Computed values

| crystal | symmetry | system | experiment | theory | remark | result |
|---|---|---|---|---|---|---|
| Ba3Au | R-3m | (11-20) surface, 6.9 Å film | - | DFT (r2SCAN) | - | electron work function 2.36 eV |
| Ag2AlGaS3Te | P1, No. 1 | - | - | DFT (r2SCAN) | - | conduction-band effective mass 0.19 m0 |
| barium vanadium nitride (Ba2VN3) | Cmce, No. 64 | Vac_Ba, 8f position, fractional coordinates 0, 0.06, 0.15, synthesis conditions most favouring the defect | - | r²SCAN with HSE06 band edges | further charges may be stable | formation energy (E_F = E_g/2) 2.14 eV |
| A15 V3As | Pm-3n | - | - | DFT (r2SCAN) | - | E_f -0.53 eV atom⁻¹ |
| Al2O3 (aluminum(III) oxide) | - | vacancy-mediated O self-diffusion, corundum, q=+2 | - | RPA+ on HSE06's orbitals | not checked against measurements | migration barrier for a nearest-neighbor hop of 2.53 Å 1.04 eV |
| amorphous tin gallium indium oxide (Ga/(Sn+Ga+In) = 0.33, In/(Sn+Ga+In) = 0.33) | - | - | - | r²SCAN+rVV10 | a learned potential made the glass; this method failed its lab check; its conductivities tend to be low | harmonic (Allen-Feldman) thermal conductivity at 100 K 0.438 W m-1 K-1; harmonic (Allen-Feldman) thermal conductivity at 150 K 0.580 W m-1 K-1; harmonic (Allen-Feldman) thermal conductivity at 200 K 0.679 W m-1 K-1; harmonic (Allen-Feldman) thermal conductivity at 250 K 0.749 W m-1 K-1; harmonic (Allen-Feldman) thermal conductivity at 400 K 0.858 W m-1 K-1; harmonic (Allen-Feldman) thermal conductivity at 500 K 0.891 W m-1 K-1 |
| C14H14BrF3O2 | P-1, No. 2 | - | - | r²SCAN+rVV10 | - | electron effective mass along a direction 19° from the reciprocal axis c* 1.7 m0; m_e* at 11° from a 2.7 m0; m_e* at 6° from the (010) plane normal 15 m0 |
| V-Cr-Ni-Pt compound VCrNiPt | Pmmm, No. 47 | - | - | r²SCAN with spin–orbit coupling | - | MAE/V 6.78 MJ/m³; magneto-crystalline anisotropy energy E_MCA 1.1 meV per magnetic atom; μ₀H_a 52 T; hardness parameter κ 8.98; upper limit of the energy product 21 kJ/m³; spin magnetisation 0.33 T |
| Ru-Rh-Al compound RuRhAl2 | Fm-3m, No. 225 | (110) slab, thickness t = 6.3 Å | - | MVS | - | electron work function 4.71 eV |
| Mg-Ru-Ni-Ga compound MgRuNiGa | F-43m, No. 216 | neutral Ni_Mg, 32-atom cell, chemical potentials of the pure elements | - | mBEEF | doubtful: it includes the strain energy of another functional's geometry | defect formation enthalpy ΔH_f 0.62 eV |
| MgZrIrIn | F-43m | - | - | TM | - | E_f -0.51 eV atom⁻¹ |
| Ba2HfTe2S2 | I4/mmm, No. 139 | at a temperature of 600 K | - | r²SCAN+rVV10 | - | phonon thermal conductivity 1.5 W m-1 K-1; κ_L (isotopically pure) 1.5 W m-1 K-1; lattice contribution to the thermal conductivity with 100 nm grains 1.2 W m-1 K-1; thermal diffusivity due to phonons 1.1 mm²/s; constant-volume heat capacity 1.32 MJ/(m³ K); C_v-weighted anharmonic phonon linewidth as % of frequency 5.7 |
| Ag-Zn-In compound AgZnIn4 | P4/mmm, No. 123 | - | - | DFT (r2SCAN) | - | 4d-projected electron count per Ag site in the occupied bands 9.7; band center ε_4d − E_F of occupied Ag states -5.61 eV; 3d-projected electron count per Zn site in the occupied bands 9.9; band center ε_3d − E_F of occupied Zn states -7.84 eV; 5s-projected electron count per In site in the occupied bands 1.3; band center ε_5s − E_F of occupied In states -5.33 eV |
| tin carbide (SnC7) | P-43m, No. 215 | - | - | DFT (r2SCAN) | - | crystallographic density D_x 5.206 g/cm³; mean NN distance 1.714 angstrom; a 4.014 angstrom; mean bond length at the C site for 4-fold coordination 1.718 angstrom; mean bond length at the Sn site for 4-fold coordination 1.943 angstrom |
| enargite-type Cu3SbS4 | - | Hf_Sb, 1/4 substitution | - | DFT-PBEsol | - | energy of substitution -3.45 eV |
| copper ruthenium oxide (Cu2RuO5) | P4mm, No. 99 | - | - | r²SCAN+rVV10 and HSE06 | - | largest ω_LO among the polar modes 1030 cm^-1 |
| strontium osmium hydride (Sr2OsH6) | Fm-3m, No. 225 | - | - | DFT (r2SCAN) | - | volume 12.3 Å^3/atom |
| LaCrO4Cl | C2/m, No. 12 | - | - | r²SCAN with spin–orbit coupling | - | magnitude of the valence-band spin splitting 0.00 meV; spin-splitting parameter α of the valence band 0.00 eV Å; conduction band spin-splitting energy 0.00 meV; SOC-induced spin-splitting parameter α (conduction band) 0.00 eV Å |
| Mg-Y-Rh-Pd compound Mg3Y3RhPd2 | P-62m, No. 189 | (10-10) slab, thickness t = 12.6 Å | - | r²SCAN+D3(BJ)-ATM | - | mean density of states in a window of roughly ±0.2 eV centred on E_F 0.688 states/eV per atom |
| In(SeO3)(OH) | P-1, No. 2 | Ni_In, Wyckoff 2i, x = 0.11, y = 0.02, z = 0.19, growth conditions giving the defect its lowest formation energy | - | r²SCAN with HSE06 band edges | further charges may be stable | formation energy (E_F = E_g/2) 0.54 eV |
| GdMnSbO6 | P312, No. 149 | - | - | r²SCAN+U | - | 5s-projected electron count per Sb site in the occupied bands 0.7; Sb 5s-band center vs. VBM (occupied states) -7.48 eV; 5p-projected electron count per Sb site in the occupied bands 1.0; Sb 5p-band center vs. VBM (occupied states) -4.32 eV; 2p-projected electron count per O site in the occupied bands 5.0; O 2p-band center vs. VBM (occupied states) -2.20 eV |
| RuAl (ruthenium monoaluminide) | Cmme, No. 67 | - | RuAl (B2, Pm-3m): density 7.95 g/cm³ | DFT (r2SCAN) | - | crystallographic density D_x 7.738 g/cm³; mean NN distance 2.576 angstrom; a 5.137 angstrom; unit-cell parameter b 8.159 angstrom; c 5.245 angstrom; avg. NN distance at the Ru site (12 neighbors) 2.712 angstrom |
| SrB2C2 | I4/mcm | holes | - | r²SCAN with spin–orbit coupling | The undoped crystal's own electrons and holes change the coefficient by 10 μV/K or more up to 10¹⁸ per cm³ at 600 K and up to 10¹⁹ at 900 K, and the second set's often at heavier doping and lower temperature too. Those values hang on the gap, and on giving electrons and holes the same relaxation time. r2SCAN usually makes a gap too narrow. HSE06 gives these bands a gap of 0.85 eV | S (600 K, doping 1e+18 cm⁻³) 448 uV/K; S (600 K, doping 1e+19 cm⁻³) 482 uV/K; S (600 K, doping 1e+20 cm⁻³) 296 uV/K; S (600 K, doping 1e+21 cm⁻³) 150 uV/K |
| Ni-Zn compound Ni5Zn2 | Cccm, No. 66 | - | - | DFT (r2SCAN) | - | density of states at the Fermi level 0.88 per eV per atom |
| Mg2AgZn3 | R-3m | - | - | DFT (r2SCAN) | metallic, and in good metals electrons carry most of the heat | bulk modulus divided by modulus of rigidity 1.57; v_l 5.03 km s⁻¹; transverse wave speed c_T 2.95 km s⁻¹; mean sound speed 3.27 km s⁻¹; θ_D 381 K; minimum phonon thermal conductivity 0.93 W m-1 K-1 |
| CaFe2O4-type strontium indium oxide | - | under biaxial strain of +1.6% in the (001) plane, other dimensions fixed | - | DFT (r2SCAN) | - | strain-induced change in total energy 6.881 meV/atom; average of the two in-plane principal stresses (tension taken as positive) 4.990 GPa |
| ZnCN2 (zinc carbodiimide) | I-42d, No. 122 | 4 GPa | ZnCN2 (I-42d) at ambient pressure: band gap 4.32 eV (indirect gap) | r²SCANh | - | calculated electronic band gap 4.81 eV |
| rubidium lutetium iron sulfide (RbLuFeS3) | P2_1/m, No. 11 | - | - | r²SCAN+rVV10 | - | distance between the nearest iron and sulfur atoms 2.28 angstrom; distance between the nearest lutetium and sulfur atoms 2.63 angstrom; distance between the nearest rubidium and sulfur atoms 3.28 angstrom |
| amorphous hafnium-oxygen (33.3 at.% Hf and 66.7 at.% O) | - | holes trapped by the film itself | - | hybrid DFT (HSE06) | this method failed its lab check; a learned potential made the glass | site-to-site standard deviation of the ε(+2/+1) transition level relative to the valence band maximum 0.43 eV; site-to-site standard deviation of the ε(+1/0) transition level relative to the valence band maximum 0.14 eV; site-to-site standard deviation of the ε(+2/0) transition level relative to the valence band maximum 0.25 eV |
| CaAs2O6 | P-31m, No. 162 | Mo_As | - | r²SCAN with HSE06 band edges | - | emission FWHM at room temperature for hole capture in charge state 0 0.67 eV |
| Ca2P2S6 | P2_1/c, No. 14 | N_S, 4e site (0.08, 0.19, 0.93) | - | hybrid DFT (HSE06) | - | (1+/0) level relative to the valence band maximum 0.68 eV; (1+/0) level's depth below the conduction band minimum 3.54 eV; (0/1-) level relative to the valence band maximum 1.11 eV; (0/1-) level's depth below the conduction band minimum 3.12 eV |
| Ca5Ge3O11 | P-1 | (010) surface, ending in 2 O (out of GeO2) over Ca, Ge (out of GeO2) and O, from the bulk band edges | - | DFT (r2SCAN) | - | surface EA 1.79 eV |